In3Mg2Sc3 (Immm, no. 71) / r2SCAN / scandium 3d density of states at the Fermi energy per eV per scandium atom: 0.88 / indium 5s density of states at the Fermi energy per eV per indium atom: 0.038 / indium 5p density of states at the Fermi energy per eV per indium atom: 0.26
scheelite-type O4SrW, hafnium-on-tungsten substitution, x_Hf = 12.5% / DD-r2SCANH / calculated largest gap near E_F: 4.109 eV / calculated occupied-unoccupied gap: 0.000 eV / net μ_spin per cell: 2 Bohr magnetons / maximum spin magnetic moment on a single atom: 0.476 Bohr magnetons
FeRh2Ta (P4/mmm, no. 123) / r2SCAN / E_f: -0.46 eV per atom
Cu2FeO4Sc (P-3m1, no. 164) / r2SCAN+U / average spin moment per Fe atom including induced moments: 5 Bohr magnetons
HfV6Ge6 (P6/mmm) / r2SCAN / K_0: 164 GPa
Re2Sc (P6_3/mmc, no. 194) / MACE-MPA-0 (machine-learned potential) / average volume per atom: 17.5 A^3/atom; vs expt.: volume = 17.23 Å³/atom (diffraction)
Fm-3m ScS(100) on Pnma Sb2S3(100) / r2SCAN+rVV10 (remark: this method failed a lab check: work of separation) / ideal work of separation (W_sep): 0.991 J/m²
ZrVO4 (C2/m) / HSE06 / magnitude of the largest V magnetic moment within atomic spheres: 0.73 Bohr magnetons
B6Co21Mn2 (Fm-3m, no. 225) / r2SCAN / theoretical density: 8.31 g/cc
NiTh (Pnma, no. 62) / r2SCAN / calculated E_g^SOC: 0.00 eV
AsB7P6 (C2, no. 5) / HSE06 / calculated E_g: 1.94 eV
Ba2CaMoO6 (Fm-3m, no. 225) / r2SCAN / Bader volume averaged over Ba sites: 23.1 Å³ / Bader volume averaged over Ca sites: 10.7 Å³ / Bader volume averaged over Mo sites: 8.2 Å³ / Bader volume averaged over O sites: 13.8 Å³
BC8 Si, P = 8 GPa / WC / average volume per atom: 16.9 A^3/atom; vs expt.: Si (Ia-3) at ambient pressure: volume = 18.26 Å³/atom (diffraction)
Pt2Zn2Sn (P-3m1) / r2SCAN+SOC / E_f: -0.38 eV per atom
F4NiSr (I4/mcm, no. 140) / r2SCAN+U / N_V (300 K): 4.1e+20 cm⁻³ / VB1–VB2 splitting in the spin channel of the VBM: 0.00 eV / ΔE to VB top of opposite spin: 0.31 eV
P63/mmc TlInS2(0001) on Fm-3m LiI(111) / r2SCAN+rVV10 / ideal work of separation (W_sep): 0.23 J/m² / shortest distance across the interface: 2.77 angstrom / interfacial dipole: -0.03 eV